Ca2GeO4(100) (Pnma) on La2SiO5(100) (P2_1/c); r²SCAN+rVV10; interfacial work of separation 1.14 J/m2; minimum atom–atom distance between film and substrate 2.31 angstrom; potential step due to the interface dipole -0.699 eV
chalcopyrite copper gallium diselenide; DFT-r2SCAN; theoretical density 5.54 g/cm^3; decomposition energy (negative if stable) -42 meV atom⁻¹; cohesive energy (E_coh) 3.52 eV atom⁻¹; vs experiment: density = 5.56 g/cm³ (chalcopyrite), cohesive energy = 3.456 eV per atom (heat of atomization)
Mg-Au-Zn compound Mg2AuZn6 (C2/m); DFT-r2SCAN; density of states at the Fermi level with spin-orbit coupling 0.22 per eV per atom
KMgScS3 (P21/m); DFT-HSE06; theoretical smallest direct band-gap energy E_g,dir 3.26 eV; theoretical E_g (with SOC) 3.26 eV
Ru-Pt compound RuPt (I4_1/amd); DFT (LDA); density of electronic states g(E) within roughly 0.2 eV on either side of the Fermi level 1.045 states/eV per atom; Fermi velocity averaged over the Fermi surface 4.608 10⁵ m/s
Al5O3N3 (Pmm2); DFT-r2SCAN; B_0 134 GPa
Sr-La-Bi compound SrLa2Bi9 (P4/mmm); r²SCAN+rVV10; imaginary dielectric function ε_2 (interband only) at 3 eV 12; imaginary dielectric function ε_2 (interband only) at 5 eV 5.6
C6H4N4O2Zn (P2_12_12_1); DFT-HSE06; theoretical smallest direct band-gap energy E_g,dir 4.32 eV; theoretical E_g (with SOC) 4.29 eV
Mg-Rh-Au compound Mg4Rh3Au (R-3m), (0001) face; DFT-r2SCAN; workfunction 4.13 eV
Sr2PbPuO6 (strontium lead plutonium oxide) (P2_1/c); r²SCAN+U; minimum plutonium–oxygen bond distance d_min 2.05 angstrom; minimum lead–oxygen bond distance d_min 2.45 angstrom; minimum strontium–oxygen bond distance d_min 2.48 angstrom
CaI2 (calcium iodide) (Pnma); DFT-r2SCAN; mean atomic volume 42.4 Å3/atom
Ag3AsSe3 (R3c); DFT-r2SCAN; r2SCAN electronic dielectric constant 8.95
GdMoO4Br (P-1); r²SCAN shifted to the HSE06 gap; long-wavelength index of refraction 2.03; high-frequency dielectric constant 4.12; index of refraction n for 589 nm light 2.09; zero-frequency electronic birefringence Δn(0) 0.144; optical birefringence at 589 nm 0.161; V_d 24
Zn2MoSiN4 (Cm); DFT-r2SCAN; theoretical density 6.22 g/cm^3; decomposition energy (negative if stable) 86 meV atom⁻¹; cohesive energy (E_coh) 4.67 eV atom⁻¹
4H-gallium selenide, -1% uniaxial strain parallel to [11-20]; GW (G0W0@PBEsol); theoretical E_g^dir 1.987 eV; vs experiment: GaSe (P63mc): band gap = 3.5 eV (film, 1 layer, 77 K, scanning tunnelling spectroscopy)
La3AuO6 (P2/m), holes; r²SCAN with spin–orbit coupling; thermopower at room temperature for a doping level of 1e+18 cm⁻³ 653 μV/K; thermopower at room temperature for a doping level of 1e+19 cm⁻³ 456 μV/K; thermopower at room temperature for a doping level of 1e+20 cm⁻³ 267 μV/K; thermopower at room temperature for a doping level of 1e+21 cm⁻³ 102 μV/K
NiAs-type PtSb (P63/mmc); DFT-r2SCAN; position of the strongest Raman peak 131 cm^-1
Cu2HgSnTe4 (copper mercury tin telluride) (I-42m), substitutional Cr impurity at the Hg site (Cr_Hg), 1 of 4 replaced; PBEsol+DMFT; maximum dynamically screened moment of a d shell in the paramagnetic state 4.629 Bohr magnetons; largest instantaneous d-shell magnetic moment 4.672 Bohr magnetons
ordered Hf0.8Zr0.2S0.2Se1.8 (Cm); rev-vdW-DF2 (remark: doubtful); electron band mass 0.45 m_e
Ta4FeCo (I422); DFT (LDA); density of electronic states g(E) within roughly 0.4 eV on either side of the Fermi level 1.054 states/eV per atom
La4N2S (C2/m); DFT-r2SCAN; convex hull distance ΔE_hull 72 meV atom⁻¹; cohesive energy (E_coh) 5.55 eV atom⁻¹; theoretical density 6.06 g/cm^3
ZnIn2CrO6 (zinc indium chromium oxide) (P1); r²SCAN+U; convex hull distance ΔE_hull 93 meV atom⁻¹; theoretical density 6.54 g/cm^3
Y2IrPt3Ge4 (yttrium iridium platinum germanide) (P-4m2); DFT-r2SCAN; mean Bader charge on yttrium atoms 1.82 e; mean Bader charge on iridium atoms -0.88 e; mean Bader charge on platinum atoms -1.28 e; mean Bader charge on germanium atoms 0.27 e
Mn4Co8ZnIn3 (Pm-3m), +0.5% biaxial strain in the (110) plane; PET-OMat-S (machine-learned potential); energy difference ΔE with respect to the unstrained lattice 0.527 meV atom⁻¹; average of the two in-plane principal stresses (tension taken as positive) 1.324 GPa
TaCo6Ti5 (Cmmm); DFT-PBEsol; mean atomic volume 12.9 Å3/atom
La-Ni-Au compound La5NiAu2 (Pbam); DFT-r2SCAN; free-carrier plasma frequency 2.02 eV; RMS Fermi velocity 1.95 ×10⁵ m/s; electrical resistivity times electron MFP 26.0 ×10⁻¹⁶ Ω m²; smallest intraband plasma frequency 1.60 eV; largest principal value of ω_p 2.65 eV; ρ_0λ along the best axis 16.7 ×10⁻¹⁶ Ω m²
ε-tellurium tetraiodide; PBE+D3; a-axis lattice constant 16.788 angstrom; unit cell dimension c 11.678 angstrom; vs experiment: a = 16.12, c = 11.2 Å (tetragonal, X-ray diffraction)
La6BiSb2Se3 (C2/m); r²SCAN+rVV10; B_0 64 GPa
Cs2NpO4 (I4/mmm); DFT-r2SCAN; shear modulus μ 24.0 GPa; modulus of elasticity 61.1 GPa; Poisson's ratio ν 0.27; theoretical density 6.58 g/cm^3; bulk modulus B 40.0 GPa; A^U 3.1
SnGe2N2 (Cmc21); DFT-r2SCAN; total magnetic moment per atom 0.00 μB/atom
Ti-Ta-Ir compound Ti2Ta2Ir (I4/mmm); DFT-r2SCAN; ε_1 at 633 nm -7.1; ε″(633 nm) 21
KPb4S5 (C2/m); r²SCAN+rVV10; theoretical band gap E_g 0.00 eV